First-principles data

| Formula | Space group | Case | Functional | Result | observed |
|---|---|---|---|---|---|
| MgNiAl$_{2}$ | Cmcm, No. 63 | - | PBEsol+DMFT | γ 3.436 mJ/(mol K²) | - |
| Ta$_{4}$Nb$_{5}$Pd$_{2}$ | P$\bar{1}$, No. 2 | - | r2SCAN | energy above the convex hull 79 meV/atom; energy of cohesion 6.64 eV per atom; density of states at the Fermi energy 0.84 per eV per atom; Sommerfeld parameter γ from the bare DOS at E$_{F}$ 21.7 mJ/(mol K²); theoretical density 12.21 g/cm3; SOC-corrected formation energy -0.078 eV per atom | - |
| Hf2W2C3 | C2/m | - | r2SCAN | energy above the convex hull 87 meV/atom; energy of cohesion 7.94 eV per atom; density of states at the Fermi energy 0.37 per eV per atom; Sommerfeld parameter γ from the bare DOS at E$_{F}$ 6.02 mJ/(mol K²); theoretical density 14.14 g/cm3; SOC-corrected formation energy -0.577 eV per atom | - |
| La$_{2}$Rh$_{3}$AgAs$_{4}$ | P$\bar{4}$m2, No. 115 | - | r2SCAN | energy above the convex hull 57 meV/atom; energy of cohesion 4.81 eV per atom; density of states at the Fermi energy 0.47 per eV per atom; Sommerfeld parameter γ from the bare DOS at E$_{F}$ 11.1 mJ/(mol K²); theoretical density 8.56 g/cm3 | - |
| Mn$_{6}$Co$_{5}$Ru | Immm, No. 71 | - | r2SCAN | energy above the convex hull 85 meV/atom; energy of cohesion 4.21 eV per atom; density of states at the Fermi energy 0.84 per eV per atom; Sommerfeld parameter γ from the bare DOS at E$_{F}$ 23.8 mJ/(mol K²); theoretical density 8.48 g/cm3 | - |
| NbV2C | Cmcm | - | PBEsol+DMFT | γ 5.580 mJ/(mol K²) | - |
| ZrCu$_{4}$Au | F$\bar{4}$3m, No. 216 | - | r2SCAN | energy above the convex hull 0.0 meV/atom; energy of cohesion 4.40 eV per atom; density of states at the Fermi energy 0.62 per eV per atom; Sommerfeld parameter γ from the bare DOS at E$_{F}$ 8.76 mJ/(mol K²); theoretical density 10.87 g/cm3; SOC-corrected formation energy -0.300 eV per atom | - |
| chalcopyrite MgSiP$_{2}$ | - | - | PBEsol | average linear CTE at 300 K 1.667 ppm/K; Gruneisen gamma at 300 K 0.221; heat capacity at constant pressure (300 K) 83.44 J/(mol K); third-law entropy at 298.15 K 92.04 J/(mol K) | - |
| Co$_{6}$PdNi | Pmm2, No. 25 | - | PBEsol+DMFT | γ 145.68 mJ/(mol K²) | - |
| Pr$_{2}$PdGa$_{12}$ | P4/nbm, No. 125 | - | r2SCAN | energy above the convex hull 0.0 meV/atom; density of states at the Fermi energy 0.25 per eV per atom; Sommerfeld parameter γ from the bare DOS at E$_{F}$ 8.7 mJ/(mol K²); theoretical density 7.07 g/cm3 | - |
| ordered Hf$_{0.5}$Zr$_{0.5}$O$_{2}$ | P2/c, No. 13 | - | PBEsol | minimum optical phonon frequency ω$_{min}$ at the Γ point (imaginary modes negative) 113.3 cm^-1; average linear CTE at 300 K 0.628 ppm/K; Gruneisen gamma at 300 K 0.155; heat capacity at constant pressure (300 K) 57.33 J/(mol K); third-law entropy at 298.15 K 59.34 J/(mol K) | - |
| chalcopyrite CuInSe$_{2}$ | I$\bar{4}$2d, No. 122 | - | r2SCAN | phonon contribution to the entropy (T = 50 K) 25.2 J/(mol K); phonon contribution to the entropy (T = 100 K) 63.6 J/(mol K); phonon contribution to the entropy (T = 200 K) 121.2 J/(mol K); phonon contribution to the entropy (T = 298 K) 158.4 J/(mol K); phonon contribution to the entropy (T = 600 K) 226.8 J/(mol K); phonon contribution to the entropy (T = 1000 K) 277.2 J/(mol K) | standard entropy 163 J/(mol K) (298 K, EMF) |
| cubic GaV$_{4}$Se$_{8}$ | - | - | r2SCAN | energy above the convex hull 1 meV/atom; energy of cohesion 4.13 eV per atom; density of states at the Fermi energy 0.06 per eV per atom; Sommerfeld parameter γ from the bare DOS at E$_{F}$ 1.9 mJ/(mol K²); theoretical density 5.66 g/cm3 | - |
| KCaPu$_{2}$Br$_{8}$ | P2/m, No. 10 | - | r2SCAN+U | energy above the convex hull 26 meV/atom; density of states at the Fermi energy 0.46 per eV per atom; Sommerfeld parameter γ from the bare DOS at E$_{F}$ 13.1 mJ/(mol K²); theoretical density 4.56 g/cm3; density of states at the Fermi level with spin-orbit coupling 0.51 per eV per atom | - |
| 1T-PdTe$_{2}$ | - | - | PBEsol+DMFT | γ 3.504 mJ/(mol K²) | Sommerfeld coefficient 6 mJ/(mol K²) (from 0.4 to 3 K, from the normal state's heat capacity, on a single crystal) |
| Ag3Zn3Ga2 | C2/m | - | r2SCAN | energy above the convex hull 59 meV/atom; energy of cohesion 2.32 eV per atom; density of states at the Fermi energy 0.26 per eV per atom; Sommerfeld parameter γ from the bare DOS at E$_{F}$ 4.88 mJ/(mol K²); theoretical density 8.47 g/cm3 | - |
| CaIrF$_{6}$ | R$\bar{3}$, No. 148 | - | r2SCAN | phonon contribution to the entropy (T = 50 K) 30.4 J/(mol K); phonon contribution to the entropy (T = 100 K) 75.2 J/(mol K); phonon contribution to the entropy (T = 200 K) 157.6 J/(mol K); phonon contribution to the entropy (T = 298 K) 220.8 J/(mol K); phonon contribution to the entropy (T = 600 K) 348.0 J/(mol K); phonon contribution to the entropy (T = 1000 K) 446.4 J/(mol K) | - |
| Pd$_{2}$ZrSi | Cmcm, No. 63 | - | r2SCAN | energy above the convex hull 63 meV/atom; energy of cohesion 5.51 eV per atom; density of states at the Fermi energy 0.57 per eV per atom; Sommerfeld parameter γ from the bare DOS at E$_{F}$ 5.40 mJ/(mol K²); theoretical density 8.60 g/cm3 | - |
| TiNbPt$_{14}$ | P4/mmm, No. 123 | - | r2SCAN | energy above the convex hull 37 meV/atom; energy of cohesion 6.12 eV per atom; density of states at the Fermi energy 0.89 per eV per atom; Sommerfeld parameter γ from the bare DOS at E$_{F}$ 33.6 mJ/(mol K²); theoretical density 19.45 g/cm3; SOC-corrected formation energy -0.433 eV per atom | - |
| ZrCo$_{2}$Ge$_{3}$ | I4/mmm, No. 139 | under biaxial strain of -3% in the (001) plane | PBEsol+DMFT | γ 9.780 mJ/(mol K²) | - |
| IrCo3 | Imm2 | -1.6% biaxial strain in the (001) plane | PBEsol+DMFT | γ 43.20 mJ/(mol K²) | - |
| La$_{12}$Ni$_{5}$Bi | Immm, No. 71 | - | r2SCAN | energy above the convex hull 16 meV/atom; energy of cohesion 4.36 eV per atom; density of states at the Fermi energy 0.91 per eV per atom; Sommerfeld parameter γ from the bare DOS at E$_{F}$ 38.5 mJ/(mol K²); theoretical density 6.82 g/cm3; SOC-corrected formation energy -0.318 eV per atom | - |
| Tl$_{2}$GaCrO$_{6}$ | C2/m, No. 12 | - | r2SCAN | energy above the convex hull 131 meV/atom; energy of cohesion 4.23 eV per atom; density of states at the Fermi energy 0.02 per eV per atom; Sommerfeld parameter γ from the bare DOS at E$_{F}$ 0.6 mJ/(mol K²); theoretical density 9.30 g/cm3; SOC-corrected formation energy -1.460 eV per atom | - |
| NiBi$_{2}$ with 6/16 substitution of Bi atoms by Pb | - | - | r2SCAN | relative volume change upon formation from the pure elements -10.11 %; energy of formation ΔE$_{f}$ 0.0280 eV/atom; energy relative to competing phases 0.0280 eV/atom | - |
| Ti$_{4}$Al$_{2}$ON | P$\bar{3}$m1, No. 164 | - | r2SCAN | energy above the convex hull 38 meV/atom; energy of cohesion 5.63 eV per atom; density of states at the Fermi energy 0.61 per eV per atom; Sommerfeld parameter γ from the bare DOS at E$_{F}$ 11.52 mJ/(mol K²); theoretical density 4.41 g/cm3 | - |
| Y3SnC | Pm-3m | - | r2SCAN | phonon contribution to the entropy (T = 50 K) 18.0 J/(mol K); phonon contribution to the entropy (T = 100 K) 58.5 J/(mol K); phonon contribution to the entropy (T = 200 K) 121.5 J/(mol K); phonon contribution to the entropy (T = 298 K) 165.0 J/(mol K); phonon contribution to the entropy (T = 600 K) 247.5 J/(mol K); phonon contribution to the entropy (T = 1000 K) 310.0 J/(mol K) | - |
| CrMnRh$_{6}$ | P$\bar{6}$m2, No. 187 | - | r2SCAN | energy above the convex hull 22 meV/atom; energy of cohesion 5.09 eV per atom; density of states at the Fermi energy 0.99 per eV per atom; Sommerfeld parameter γ from the bare DOS at E$_{F}$ 18.72 mJ/(mol K²); theoretical density 11.04 g/cm3 | - |
| AgAl$_{3}$ | P$\bar{1}$, No. 2 | - | r2SCAN | energy above the convex hull 51 meV/atom; energy of cohesion 3.38 eV per atom; density of states at the Fermi energy 0.32 per eV per atom; Sommerfeld parameter γ from the bare DOS at E$_{F}$ 3.04 mJ/(mol K²); theoretical density 4.79 g/cm3 | - |
| Mg$_{3}$O$_{2}$(SeO$_{3}$) | P$\bar{1}$, No. 2 | - | PET-MAD, harmonic, on a structure that the potential relaxed and DFT didn't | edge ratio ν$_{high}$/ν$_{low}$ of the lowest-lying vibrational band gap predicted by an ML potential (1 for a gapless spectrum) 1; zero-point vibrational energy (ZPVE) from a machine-learning interatomic potential 71.1 meV/atom; harmonic lattice entropy at 298 K from ML force field phonons 144.9 J/(mol K) | - |
| Zr6RuTe2 | P-62m | - | PBEsol+DMFT | γ 15.489 mJ/(mol K²) | - |
| BiCu16B15Se32 | I-4 | - | r2SCAN, harmonic, at constant volume | harmonic heat capacity at 298 K by r2SCAN 1382 J/(mol K) | - |
| PdPtZn | Cm | - | r2SCAN | energy above the convex hull 14 meV/atom; energy of cohesion 4.20 eV per atom; density of states at the Fermi energy 0.47 per eV per atom; Sommerfeld parameter γ from the bare DOS at E$_{F}$ 3.33 mJ/(mol K²); theoretical density 14.06 g/cm3; SOC-corrected formation energy -0.439 eV per atom | - |